First-principles data

Within PBEsol on HSE06 bands + SOC, AlBAs2 (R3m, #160) (-0.8% biaxial strain in the (0001) plane) is found to have an isotropically averaged electron mobility μe at room temperature of 392.4 cm² V⁻¹ s⁻¹, an average electron mobility in the strained plane at room temperature of 342.1 cm² V⁻¹ s⁻¹, an out-of-plane component of the electron mobility μn under in-plane strain (300 K) of 493.2 cm² V⁻¹ s⁻¹, a p-type carrier mobility at room temperature (orientational average) of 667.0 cm² V⁻¹ s⁻¹, a μh (strain-plane average, 300 K) of 904.1 cm² V⁻¹ s⁻¹ and a μp normal to the strained plane at room temperature of 192.8 cm² V⁻¹ s⁻¹.
the Co-Cu-Al compound CoCuAl3 (P3m1, #156) was studied in EAM (force field), where its frequency of the lowest Γ-point optical mode (negative values denote imaginary frequencies) equals 106.6 cm⁻¹.
Within GGA-PBE, the Li-Mg compound LiMg7 (P-6m2, #187) is found to have a computed band-gap energy of 0.0 eV.
Within a learned potential, harmonic, on a structure that the potential relaxed and DFT didn't, the sodium gold silicide Na2Au3Si (R-3m, #166) (element: Si) is found to have a lowest Γ-point optical phonon frequency from a machine-learned potential (negative if imaginary) of 55 cm⁻¹, an ω_max(Γ) (MLIP, no LO-TO splitting) of 292 cm⁻¹, a lowest cell-doubling zone-boundary phonon frequency (MLIP, imaginary modes shown as negative) of 42 cm⁻¹, a MLIP minimum phonon frequency ω_min (negative if imaginary, otherwise 0) of 0 cm⁻¹, a highest phonon frequency from a machine-learned interatomic potential of 305 cm⁻¹ and a mean phonon frequency ⟨ω⟩ (MLIP) of 135 cm⁻¹.
Within revPBE, ordered PbS0.5Se0.5 (P3m1, #156) is found to have a frequency of the lowest Γ-point optical mode (negative values denote imaginary frequencies) of 29.79 cm⁻¹.
the lanthanum gold oxide LaAuO (P4/nmm, #129) was studied in HSE, where its computed direct band gap equals 0.86 eV.
Within GGA-PBEsol, W2Nb2CN (P4mm, #99) is found to have a ρλ perpendicular to the c-axis of 10.23 10⁻¹⁶ Ω m², a ρλ product along [001] of 19.45 10⁻¹⁶ Ω m², a VRH Poisson's ratio of 0.265, a longitudinal wave velocity of the polycrystalline aggregate of 6.555 km/s, a vt (polycrystal) of 3.705 km/s and a Debye temperature ΘD from the average sound velocity of 528.3 K.
half-Heusler AgMgSb was studied in LDA, where its cell volume per atom equals 22 Å³/atom. Measurements on AgMgSb (I-4c2) find a volume of 22.27 Å³/atom (diffraction).
Within RPBE, Ga3AsSb2 (Imm2, #44) (remark: without LO-TO splitting) is found to have a highest-frequency Γ mode without LO–TO splitting of 235 cm⁻¹.
Within PBE+D3(BJ), a sheet of GaTlSSe (P3m1, #156) (2 layers) is found to have an energy of cleavage of 0.3 J/m^2.
the Li-Sc-Cu-Al compound Li2ScCu2Al (P4mm, #99) was studied in GGA-PBE, where its ρ equals 3.77 g/cm3, its energy relative to competing phases equals 60 meV atom⁻¹, its cohesive energy (E_coh) equals 3.19 eV per atom and its DOS at the Fermi level equals 0.40 per eV per atom.
Within GGA-PBEsol, the sodium palladium hydride NaPdH3 (Pm-3m, #221) is found to have an ωln of 87.7 meV and a λ⟨ω²⟩ of 4472 meV².
Within r²SCAN+rVV10, cubic BiLi3 is found to have a ρ of 5.12 g/cm3 and an energy relative to competing phases of -72 meV atom⁻¹. Experiment gives BiLi3 (Fm-3m) a density of 5.03 g/cm³ (X-ray density).
Within r²SCAN+rVV10, the thallium zinc fluoride Tl2ZnF8 (C2/m, #12) is found to have a cell volume per atom of 13 Å³/atom.
Within LAK, BeZn2Cu3 (P-3m1) (remark: doubtful: it includes the strain energy of another functional's geometry) is found to have an energy relative to the composition-weighted average of BeCu and ZnCu in their Pm-3m forms of 55.24 meV atom⁻¹.
A sheet of epsilon-InSe (2 layers) was studied in PET-MAD-S 1.6+D3(BJ) (machine-learned potential), where its energy of cleavage equals 0.3 J/m^2.
zircon-type VBiO4 was studied in GGA-PBE, where its static relative permittivity equals 49. Experiment gives VBiO4 (C2/c) a static permittivity of 68 (polycrystal, microwave measurement at 5 GHz).
Within AM05, the vanadium niobium carbide VNbC (P3m1, #156) (on the lattice of TaNbC) is found to have a density of electronic states g(E) within roughly 0.2 eV on either side of the Fermi level of 0.656 states/eV per atom.
the sodium thallium calcium sulfide NaTlCa2S4 (Cmmm, #65) was studied in r²SCAN+rVV10, where its ρ equals 4.03 g/cm3, its energy relative to competing phases equals 17 meV atom⁻¹ and its cohesive energy (E_coh) equals 4.10 eV per atom.
Within r²SCAN+rVV10, the rubidium iron telluride RbFeTe2 (Cccm, #66) is found to have a ρ of 4.90 g/cm3 and a cohesive energy (E_coh) of 3.30 eV per atom.
Within r²SCAN+D4, HgCl·H2O (C2) is found to have a magnetic moment of 0.0 Bohr magnetons per atom.
the neptunium tantalum oxide NpTa2O6 (P4/mmm, #123) was studied in r²SCAN (remark: the magnetic order is undecided), where its highest magnetic moment on any atom equals 3.61 μB, its spontaneous magnetization equals 0.35 T, its spin polarization ratio at the Fermi energy (absolute value) equals 7 % and its min(E_non-FM) − EFM equals 1 meV per magnetic atom.
the lithium platinum boride LiPt3B (P-62m, #189) was studied in r²SCAN, where its ρ equals 14.54 g/cm3, its cohesive energy (E_coh) equals 5.52 eV per atom and its DOS at the Fermi level equals 0.32 per eV per atom.
zircon-type VLuO4 (I41/amd, #141) was studied in LDA, where its heat of formation equals -3.3 eV per atom.
Within r²SCAN, Y2LiCI2 (P-3m1, #164) is found to have a heat of formation of -1.0 eV per atom.
Within r²SCAN, BaTe2O5 (P212121, #19) is found to have a heat of formation of -1.7 eV per atom.
the K-Ca-Hg compound K2CaHg (Pbcm, #57) was studied in r²SCAN+rVV10, where its cell volume per atom equals 51 Å³/atom.
Within r²SCAN, CsPbBrF2 (P4mm) is found to have a computed band-gap energy of 3.2 eV.
cubic AlSb was studied in PET-OMAD-S (machine-learned potential), where its G_VRH equals 29.28 GPa, its modulus of elasticity (Hill average) equals 72.87 GPa, its C11 equals 74.31 GPa, its C12 equals 34.05 GPa, its C44 equals 37.65 GPa and its highest zone-center phonon frequency of the computed cell equals 339.8 cm⁻¹. As measured, it has a shear modulus of 33 GPa (polycrystal, 298 K), a Young's modulus of 79.4 GPa (zincblende, isotropic polycrystal average), a C11 of 89.39 GPa (sphalerite, 300 K, ultrasonic wave propagation), a C12 of 44.27 GPa (single crystal, 300 K) and a C44 of 40.76 GPa.
InAlP2 (P-4m2) (+0.8% biaxial strain in the (100) plane) was studied in B3PW91, where its computed band-gap energy equals 2.7 eV. Measurements on Al0.5In0.5P (alloy, F-43m) find a smallest direct gap of 2.69 eV (film, 5 K).
Within r²SCAN, the Nb-Mo compound NbMo (Cmme, #67) is found to have a frequency of the lowest Γ-point optical mode (negative values denote imaginary frequencies) of 107.0 cm⁻¹.
Within GGA-PBEsol, luzonite-type In0.25Ga0.75P (P-43m, #215) (remark: doubtful) is found to have a relative permittivity εr (electronic contribution, averaged over directions) of 10.97 and a static refractive index n(0) averaged over directions of 3.313.